DFT (PBEsol) run on CaIn2As2 (space group R-3m, rhombohedral) finished: lowest optical phonon at the zone centre (negative if imaginary) = 55.13 cm⁻¹, mean linear thermal expansion coefficient at 300 K = 11.53 10⁻⁶/K, thermal expansion coefficient across the c axis at 300 K = 10.64 10⁻⁶/K, thermal expansion coefficient along the c axis at 300 K = 13.33 10⁻⁶/K, mean Grüneisen parameter at 300 K = 1.177, heat capacity at constant pressure at 300 K = 121.30 J/(mol K)
DFT (PBEsol) run on NbVMo2 (space group P4/mmm) finished: lowest optical phonon at the zone centre (negative if imaginary) = 192.0 cm⁻¹, mean linear thermal expansion coefficient at 300 K = 5.914 10⁻⁶/K, thermal expansion coefficient across the c axis at 300 K = 5.692 10⁻⁶/K, thermal expansion coefficient along the c axis at 300 K = 6.359 10⁻⁶/K, mean Grüneisen parameter at 300 K = 1.632, heat capacity at constant pressure at 300 K = 94.64 J/(mol K)
DFT (PBEsol) run on Be2AsN3 (space group Cmc21) finished: lowest optical phonon at the zone centre (negative if imaginary) = 207.4 cm⁻¹, mean electronic relative permittivity = 5.357, mean linear thermal expansion coefficient at 300 K = 4.192 10⁻⁶/K, mean Grüneisen parameter at 300 K = 0.924, heat capacity at constant pressure at 300 K = 84.18 J/(mol K), entropy at 298.15 K = 53.400 J/(mol K)
PET-OMAD-S (machine-learned potential) run on In2GaAlAs4 (space group P-4m2) finished: lowest optical phonon at the zone centre (negative if imaginary) = 47.08 cm⁻¹, mean linear thermal expansion coefficient at 300 K = 4.821 10⁻⁶/K, mean Grüneisen parameter at 300 K = 0.559, heat capacity at constant pressure at 300 K = 187.12 J/(mol K), entropy at 298.15 K = 284.48 J/(mol K)
DFT (r2SCAN) run on In2Al3P5 (space group I-4m2) finished: lowest optical phonon at the zone centre (negative if imaginary) = 61.99 cm⁻¹, mean linear thermal expansion coefficient at 300 K = 3.335 10⁻⁶/K, mean Grüneisen parameter at 300 K = 0.518, heat capacity at constant pressure at 300 K = 213.8 J/(mol K), entropy at 298.15 K = 254.1 J/(mol K)
DFT (r2SCAN) run on CaCu4In (space group F-43m, cubic) finished: lowest optical phonon at the zone centre (negative if imaginary) = 103.7 cm⁻¹, mean linear thermal expansion coefficient at 300 K = 17.50 10⁻⁶/K, mean Grüneisen parameter at 300 K = 1.961, heat capacity at constant pressure at 300 K = 149.28 J/(mol K), entropy at 298.15 K = 218.10 J/(mol K)
DFT (r2SCAN) run on ScBiSe3 (space group P2_1/m, monoclinic) finished: lowest optical phonon at the zone centre (negative if imaginary) = 36.05 cm⁻¹, mean linear thermal expansion coefficient at 300 K = 10.56 10⁻⁶/K, mean Grüneisen parameter at 300 K = 0.519, heat capacity at constant pressure at 300 K = 120.55 J/(mol K), entropy at 298.15 K = 204.65 J/(mol K)
DFT (r2SCAN) run on RhPt2 (space group P-3m1, trigonal) finished: lowest optical phonon at the zone centre (negative if imaginary) = 75.38 cm⁻¹, mean linear thermal expansion coefficient at 300 K = 8.914 10⁻⁶/K, thermal expansion coefficient across the c axis at 300 K = 8.207 10⁻⁶/K, thermal expansion coefficient along the c axis at 300 K = 10.33 10⁻⁶/K, mean Grüneisen parameter at 300 K = 2.614, heat capacity at constant pressure at 300 K = 77.13 J/(mol K)
DFT (r2SCAN) run on HfPdSi (space group Pnma) finished: lowest optical phonon at the zone centre (negative if imaginary) = 101.0 cm⁻¹, mean linear thermal expansion coefficient at 300 K = 8.155 10⁻⁶/K, mean Grüneisen parameter at 300 K = 1.903, heat capacity at constant pressure at 300 K = 69.00 J/(mol K), entropy at 298.15 K = 89.97 J/(mol K)
PET-OMAD-S (machine-learned potential) run on GaAl2N2Sb (space group P21) finished: lowest optical phonon at the zone centre (negative if imaginary) = 101.9 cm⁻¹, mean linear thermal expansion coefficient at 300 K = 5.757 10⁻⁶/K, mean Grüneisen parameter at 300 K = 0.944, heat capacity at constant pressure at 300 K = 118.56 J/(mol K), entropy at 298.15 K = 123.24 J/(mol K)
PET-OMAD-S (machine-learned potential) run on monoclinic AlNbO4 finished: lowest optical phonon at the zone centre (negative if imaginary) = 118.9 cm⁻¹, mean linear thermal expansion coefficient at 300 K = 3.640 10⁻⁶/K, mean Grüneisen parameter at 300 K = 0.779, heat capacity at constant pressure at 300 K = 106.86 J/(mol K), entropy at 298.15 K = 92.16 J/(mol K) [observed: heat capacity = 98.88 J/(mol K) (polycrystal, 273 K, DSC)]
PET-OMAD-S (machine-learned potential) run on MgTiRhTl (space group F-43m, cubic) finished: lowest optical phonon at the zone centre (negative if imaginary) = 140.3 cm⁻¹, mean linear thermal expansion coefficient at 300 K = 16.93 10⁻⁶/K, mean Grüneisen parameter at 300 K = 2.737, heat capacity at constant pressure at 300 K = 97.20 J/(mol K), entropy at 298.15 K = 145.96 J/(mol K)
DFT (PBEsol) run on TaMoN2 (space group Cmc2_1, orthorhombic) finished: lowest optical phonon at the zone centre (negative if imaginary) = 158.9 cm⁻¹, mean linear thermal expansion coefficient at 300 K = 5.132 10⁻⁶/K, mean Grüneisen parameter at 300 K = 1.796, heat capacity at constant pressure at 300 K = 78.36 J/(mol K), entropy at 298.15 K = 71.44 J/(mol K)
DFT (r2SCAN) run on 4H-SiC, at a pressure of 2.5 GPa finished: lowest optical phonon at the zone centre (negative if imaginary) = 200.5 cm⁻¹, mean linear thermal expansion coefficient at 300 K = 2.147 10⁻⁶/K, thermal expansion coefficient across the c axis at 300 K = 2.103 10⁻⁶/K, thermal expansion coefficient along the c axis at 300 K = 2.234 10⁻⁶/K, mean Grüneisen parameter at 300 K = 0.714, heat capacity at constant pressure at 300 K = 26.36 J/(mol K) [observed: SiC (4H, P63mc) at ambient pressure: linear thermal expansion coefficient = 4 10⁻⁶/K, linear thermal expansion coefficient = 4.2 10⁻⁶/K (in the basal plane), linear thermal expansion coefficient = 4.68 10⁻⁶/K (along c), heat capacity = 27.6 J/(mol K) (298 K); SiC (phase not stated) at ambient pressure: Grüneisen parameter = 0.76 (high-temperature value, thermal expansion)]
DFT (PBEsol) run on VB2 (space group R-3m, rhombohedral) finished: lowest optical phonon at the zone centre (negative if imaginary) = 394.4 cm⁻¹, mean linear thermal expansion coefficient at 300 K = 4.723 10⁻⁶/K, thermal expansion coefficient across the c axis at 300 K = 4.416 10⁻⁶/K, thermal expansion coefficient along the c axis at 300 K = 5.336 10⁻⁶/K, mean Grüneisen parameter at 300 K = 1.124, heat capacity at constant pressure at 300 K = 49.23 J/(mol K) [observed: VB2 (P6/mmm): linear thermal expansion coefficient = 7.6 10⁻⁶/K (300 to 1300 K), linear thermal expansion coefficient = 4.7 10⁻⁶/K (in the basal plane, 300 K, high-temperature X-ray powder diffraction), heat capacity = 47 J/(mol K) (298.15 K); VB2 (hexagonal, P6/mmm): linear thermal expansion coefficient = 7.56 10⁻⁶/K]
DFT (r2SCAN) run on Ba3InO (space group Pm-3m, cubic) finished: lowest optical phonon at the zone centre (negative if imaginary) = 39.83 cm⁻¹, mean linear thermal expansion coefficient at 300 K = 17.06 10⁻⁶/K, mean Grüneisen parameter at 300 K = 1.460, heat capacity at constant pressure at 300 K = 127.00 J/(mol K), entropy at 298.15 K = 249.15 J/(mol K)
DFT (LDA) run on TiSiO4 (space group Cmmm, orthorhombic) finished: lowest optical phonon at the zone centre (negative if imaginary) = 124.7 cm⁻¹, mean linear thermal expansion coefficient at 300 K = 4.605 10⁻⁶/K, mean Grüneisen parameter at 300 K = 1.225, heat capacity at constant pressure at 300 K = 99.24 J/(mol K), entropy at 298.15 K = 72.84 J/(mol K)
DFT (r2SCAN) run on Ag3TaSe2Te2 (space group Cmm2) finished: lowest optical phonon at the zone centre (negative if imaginary) = 35.09 cm⁻¹, mean linear thermal expansion coefficient at 300 K = 14.90 10⁻⁶/K, mean Grüneisen parameter at 300 K = 0.755, heat capacity at constant pressure at 300 K = 194.72 J/(mol K), entropy at 298.15 K = 353.52 J/(mol K)
DFT (r2SCAN) run on MgRh2Si (space group Fm-3m, cubic) finished: lowest optical phonon at the zone centre (negative if imaginary) = 195.1 cm⁻¹, mean linear thermal expansion coefficient at 300 K = 10.35 10⁻⁶/K, mean Grüneisen parameter at 300 K = 2.218, heat capacity at constant pressure at 300 K = 91.84 J/(mol K), entropy at 298.15 K = 105.04 J/(mol K)
PET-OMAD-S (machine-learned potential) run on BeO (space group P63/m) finished: lowest optical phonon at the zone centre (negative if imaginary) = 238.6 cm⁻¹, mean linear thermal expansion coefficient at 300 K = 3.876 10⁻⁶/K, mean Grüneisen parameter at 300 K = 0.712, heat capacity at constant pressure at 300 K = 27.08 J/(mol K), entropy at 298.15 K = 17.042 J/(mol K) [observed: BeO (P63mc): Grüneisen parameter = 1.27, heat capacity = 26.2 J/(mol K) (ceramic, 99.5% purity), standard entropy = 14.14 J/(mol K) (298.15 K); BeO (zincite (ZnO) type, P63mc): linear thermal expansion coefficient = 8 10⁻⁶/K (298 to 573 K)]
PET-OMAD-S (machine-learned potential) run on TiMo3 (space group Fm-3m, cubic) finished: lowest optical phonon at the zone centre (negative if imaginary) = 197.2 cm⁻¹, mean linear thermal expansion coefficient at 300 K = 6.080 10⁻⁶/K, mean Grüneisen parameter at 300 K = 1.561, heat capacity at constant pressure at 300 K = 92.88 J/(mol K), entropy at 298.15 K = 112.40 J/(mol K)
DFT (PBEsol) run on BaSrSi (space group Pnma, orthorhombic) finished: lowest optical phonon at the zone centre (negative if imaginary) = 44.24 cm⁻¹, mean linear thermal expansion coefficient at 300 K = 16.07 10⁻⁶/K, mean Grüneisen parameter at 300 K = 1.215, heat capacity at constant pressure at 300 K = 73.86 J/(mol K), entropy at 298.15 K = 131.85 J/(mol K)
DFT (r2SCAN) run on AgIn2 (space group Fm-3m) finished: lowest optical phonon at the zone centre (negative if imaginary) = 103.7 cm⁻¹, mean linear thermal expansion coefficient at 300 K = 21.33 10⁻⁶/K, mean Grüneisen parameter at 300 K = 2.075, heat capacity at constant pressure at 300 K = 77.07 J/(mol K), entropy at 298.15 K = 143.25 J/(mol K)
PET-OMAD-S (machine-learned potential) run on GaNbO4 (space group C2/m, monoclinic) finished: lowest optical phonon at the zone centre (negative if imaginary) = 105.0 cm⁻¹, mean linear thermal expansion coefficient at 300 K = 3.874 10⁻⁶/K, mean Grüneisen parameter at 300 K = 0.796, heat capacity at constant pressure at 300 K = 113.88 J/(mol K), entropy at 298.15 K = 112.50 J/(mol K)
DFT (PBEsol) run on hcp Pd (space group P6_3/mmc, hexagonal) finished: lowest optical phonon at the zone centre (negative if imaginary) = 74.04 cm⁻¹, mean linear thermal expansion coefficient at 300 K = 10.63 10⁻⁶/K, mean Grüneisen parameter at 300 K = 2.283, heat capacity at constant pressure at 300 K = 25.80 J/(mol K), entropy at 298.15 K = 37.17 J/(mol K) [observed: Pd (Fm-3m): heat capacity = 26 J/(mol K) (300 K), standard entropy = 37 J/(mol K); Pd (close-packed, Fm-3m): Grüneisen parameter = 2.2; Pd (fcc, Fm-3m): linear thermal expansion coefficient = 11.1 10⁻⁶/K (293 to 373 K)]
DFT (r2SCAN) run on Ga2NAs (space group R3m) finished: lowest optical phonon at the zone centre (negative if imaginary) = 83.78 cm⁻¹, mean linear thermal expansion coefficient at 300 K = 8.106 10⁻⁶/K, thermal expansion coefficient across the c axis at 300 K = 9.847 10⁻⁶/K, thermal expansion coefficient along the c axis at 300 K = 4.625 10⁻⁶/K, mean Grüneisen parameter at 300 K = 1.142, heat capacity at constant pressure at 300 K = 87.28 J/(mol K)
DFT (PBEsol) run on Ni2P (space group Fm-3m, cubic) finished: lowest optical phonon at the zone centre (negative if imaginary) = 240.5 cm⁻¹, mean linear thermal expansion coefficient at 300 K = 9.421 10⁻⁶/K, mean Grüneisen parameter at 300 K = 1.801, heat capacity at constant pressure at 300 K = 68.73 J/(mol K), entropy at 298.15 K = 76.47 J/(mol K) [observed: Ni2P (P-62m): linear thermal expansion coefficient = 15.05 10⁻⁶/K (300 to 1073 K), heat capacity = 64.81 J/(mol K) (298 K), standard entropy = 77.4 J/(mol K) (298 K)]
PET-OMAD-S (machine-learned potential) run on MgCu2SiTe4 (space group I-42m, tetragonal) finished: lowest optical phonon at the zone centre (negative if imaginary) = 42.00 cm⁻¹, mean linear thermal expansion coefficient at 300 K = 9.728 10⁻⁶/K, mean Grüneisen parameter at 300 K = 1.037, heat capacity at constant pressure at 300 K = 190.00 J/(mol K), entropy at 298.15 K = 314.16 J/(mol K)
PET-OMAD-S (machine-learned potential) run on ordered Sn0.2Si0.8C (space group I-4m2, tetragonal) finished: lowest optical phonon at the zone centre (negative if imaginary) = 134.6 cm⁻¹, mean linear thermal expansion coefficient at 300 K = 2.846 10⁻⁶/K, mean Grüneisen parameter at 300 K = 0.767, heat capacity at constant pressure at 300 K = 29.80 J/(mol K), entropy at 298.15 K = 23.20 J/(mol K)
DFT (r2SCAN) run on Cu2Si (space group Immm) finished: lowest optical phonon at the zone centre (negative if imaginary) = 140.3 cm⁻¹, mean linear thermal expansion coefficient at 300 K = 19.54 10⁻⁶/K, mean Grüneisen parameter at 300 K = 2.625, heat capacity at constant pressure at 300 K = 73.50 J/(mol K), entropy at 298.15 K = 94.23 J/(mol K)
DFT (r2SCAN) run on Tl2Se5 (space group I4/m) finished: lowest optical phonon at the zone centre (negative if imaginary) = 27.45 cm⁻¹, mean linear thermal expansion coefficient at 300 K = 16.02 10⁻⁶/K, thermal expansion coefficient across the c axis at 300 K = 19.16 10⁻⁶/K, thermal expansion coefficient along the c axis at 300 K = 9.744 10⁻⁶/K, mean Grüneisen parameter at 300 K = 0.659, heat capacity at constant pressure at 300 K = 171.43 J/(mol K)
PET-OMAD-S (machine-learned potential) run on Al4PAs2Sb (space group P-42m, tetragonal) finished: lowest optical phonon at the zone centre (negative if imaginary) = 77.35 cm⁻¹, mean linear thermal expansion coefficient at 300 K = 3.159 10⁻⁶/K, mean Grüneisen parameter at 300 K = 0.404, heat capacity at constant pressure at 300 K = 176.40 J/(mol K), entropy at 298.15 K = 224.80 J/(mol K)